According to r2SCAN meta-GGA, Ag₂HgSnTeSe₃ [Cm] has a formation energy per atom of -0.26 eV atom⁻¹. In experiments on Co2MnSi (Fm-3m), the volume is 11.09 Å³/atom (diffraction). At the r2SCAN meta-GGA level, Heusler Co₂MnSi [Fm3̄m] shows an average volume per atom of 10.9 Å³ per atom. According to r2SCAN meta-GGA, Tl₃Sc₂SbS₆ [C2/m] has a formation energy per atom of -1.19 eV atom⁻¹. According to MACE-MPA-0 (machine-learned potential), Mg₂HgZnS₄ [R3m] has a K_0 of 56 GPa. According to r2SCAN meta-GGA, Ca₂PtGaO₆ [R3̄] (P = 4 GPa) (remark: without LO-TO splitting) has a top zone-centre optical mode of 768 cm-1. According to r2SCAN meta-GGA, ScZrPdIn [P4mm] has an electric field gradient V_zz at Sc of 0.11 ×10²¹ V/m², a Sc quadrupolar asymmetry parameter η_Q of 0.00, an unsigned quadrupole coupling constant (QCC) of Sc of 0.574 MHz, a highest Sc NQR frequency of 0.123 MHz, an electric field gradient V_zz at Zr of 1.26 ×10²¹ V/m² and a Zr quadrupolar asymmetry parameter η_Q of 0.00. According to r2SCAN meta-GGA, the (10-1) surface of Cs2PaF7 [C2/c] (ending in F over Cs) has an out-of-plane displacement of outer fluorine atoms (positive away from the slab centre) of -0.10 Å. At the HSE06 + SOC level, electrons in C4H9NaO7 [P-1] shows a Seebeck coefficient (1e+18 cm⁻³ doping, 900 K) of -728 μV K⁻¹, a Seebeck coefficient (1e+19 cm⁻³ doping, 900 K) of -529 μV K⁻¹, a Seebeck coefficient (1e+20 cm⁻³ doping, 900 K) of -330 μV K⁻¹ and a Seebeck coefficient (1e+21 cm⁻³ doping, 900 K) of -125 μV K⁻¹. According to r2SCAN meta-GGA, Mg₂RhAu₆ [C2/m] has an electric field gradient V_zz at Mg of -0.44 ×10²¹ V/m², a Mg quadrupolar asymmetry parameter η_Q of 0.59, an unsigned quadrupole coupling constant (QCC) of Mg of 2.13 MHz, a highest Mg NQR frequency of 0.604 MHz, an electric field gradient V_zz at Rh of -5.54 ×10²¹ V/m² and a Rh quadrupolar asymmetry parameter η_Q of 0.58. In experiments on Bi12SiO20 (I23), the C11 is 129.8 GPa, the C12 is 29.4 GPa (sillenite) and the C44 is 25 GPa (295 K, piezoelectric resonance). At the r2SCAN meta-GGA level, sillenite Bi₁₂SiO₂₀ shows an elastic stiffness constant C11 of 91.1 GPa, an elastic stiffness constant C12 of 35.0 GPa and an elastic stiffness constant C44 of 29.9 GPa. According to r2SCAN + SOC, skutterudite IrSb₃ (remark: The undoped crystal's own electrons and holes change the coefficient by 10 μV/K or more up to 10¹⁸ per cm³ at 600 K and up to 10¹⁸ at 900 K, and the second set's often at heavier doping and lower temperature too. Those values hang on the gap, and on giving electrons and holes the same relaxation time. HSE06 gives these bands a gap of 0.70 eV) has an undoped thermopower S at 300 K with relaxation time inversely proportional to the DOS of 598 μV K⁻¹, an undoped thermopower S at 600 K with relaxation time inversely proportional to the DOS of 307 μV K⁻¹ and an undoped thermopower S at 900 K with relaxation time inversely proportional to the DOS of 196 μV K⁻¹. At the r2SCAN+rVV10 with HSE06 band edges level, As on P's site in In4As3P [P-43m] (in the growth that favours it most) shows a ΔE_f(q = 0) with the Fermi energy at the VBM of 0.00 eV. At the r2SCAN with HSE06 band edges level, the point defect V_Sr in beta-SrCN₂ (remark: further charges may be stable) shows a number of unpaired electrons per defect of charge 0 of 0.00, a number of unpaired electrons per defect of charge -1 of 1 and a number of unpaired electrons per defect of charge -2 of 0.00. According to r2SCAN meta-GGA, HfFe₃B₂ [P6/mmm] has an electric field gradient V_zz at B of -1.17 ×10²¹ V/m², a B quadrupolar asymmetry parameter η_Q of 0.00, an unsigned quadrupole coupling constant (QCC) of B of 1.15 MHz and a highest B NQR frequency of 0.573 MHz. At the WC level, HfGeO₄ [I4₁/a] shows a calculated band-gap energy of 4.24 eV. At the DFT (PBEsol) level, In4Se2S3 [P-3m1] shows an average volume per atom of 23.2 Å³ per atom. At the r2SCAN meta-GGA level, MgZrZn₁₀ [Pmmm] shows an average imaginary part of the interband relative permittivity (800–2500 nm) of 39. At the r2SCAN+rVV10 level, CmH₂Cl [P3̄m1] shows a m_e* (DOS) of 7.0 m₀, a 300 K effective density of conduction-band states N_C of 4.6e+20 cm⁻³, an energy difference from the first conduction band to the next with the same spin of 0.01 eV, a hole effective mass of 0.54 m₀, a hole DOS effective mass of 1.3 m₀ and an effective density of states at the valence band edge at 300 K of 3.8e+19 cm⁻³. According to r2SCAN+rVV10 with HSE06 band edges, F-43m BP(110) on F-43m ZrCoBi(110) has a VBO (BP − ZrCoBi) of 0.44 eV and a CBO (BP − ZrCoBi) of 1.09 eV. According to r2SCAN+D3(BJ), Zn6ZrO8 [Fm-3m] has a formation energy per atom of -1.86 eV atom⁻¹. At the r2SCAN+rVV10 level, CsHg2VCl8 [P-1] shows an energy above the convex hull of 39 meV atom⁻¹, an E_coh of 2.85 eV atom⁻¹, a density of 4.25 g/cm³ and an energy of formation including the spin-orbit interaction of -1.373 eV atom⁻¹. At the r2SCAN meta-GGA level, LaPtSbO₆ [P312] shows a largest component of the Pockels tensor of 1.03 pm/V, a maximum n³r of 10.6 pm/V and a maximum n³r/ε with ε along the applied field of 0.77 pm/V. According to r2SCAN meta-GGA, LaCuW₂O₈ [P1̄] has a K_0 of 86 GPa. At the r2SCAN+SOC level, TaV3Mo4 [Pmmm] shows a density of states within about 0.2 eV of the Fermi energy of 0.723 states/eV per atom.